When Mn7Ca2P4 [Pmn21] is calculated with r²SCAN, the V/N is 16 Å³/atom.

When SiH8 [I-4m2] (at 1 GPa) is calculated with HSE06+D3 (remark: doubtful: two programs disagree under rev-vdW-DF2), the V/N is 10 Å³/atom.

We ran GGA-PBEsol on In3NaAs2S2 [P-4m2] and found that its V/N is 27 Å³/atom.

We ran EAM (force field) on Cu3Pt6WMo2 [Cmmm] (+1% (001) biaxial strain) and found that its V/N is 15 Å³/atom.

As measured, InAs (F-43m) has a volume of 27.79 Å³/atom (diffraction). We ran HSE06+D3 on zinc-blende indium(III) arsenide [F-43m] and found that its V/N is 27 Å³/atom.

We ran r2SCAN+rVV10 on Cs2GeSe3 [C2/m] and found that its V/N is 37 Å³/atom.

We ran r²SCAN on AgKH3 [I4/mmm] and found that its V/N is 14 Å³/atom.

We ran r2SCAN+rVV10 on Sr3S5H4 [C2] and found that its V/N is 24 Å³/atom.

When TiTa2Fe8Al [P3m1] is calculated with r²SCAN, the V/N is 13 Å³/atom.

We ran GGA-PBEsol on Re4W2Nb [I4mm] and found that its V/N is 15 Å³/atom.

We ran r2SCAN+rVV10 on Ca6As2PCl3 [C2/m] and found that its V/N is 26 Å³/atom.

When Rh3CoS8 [R-3m] is calculated with r2SCAN+rVV10, the V/N is 17 Å³/atom.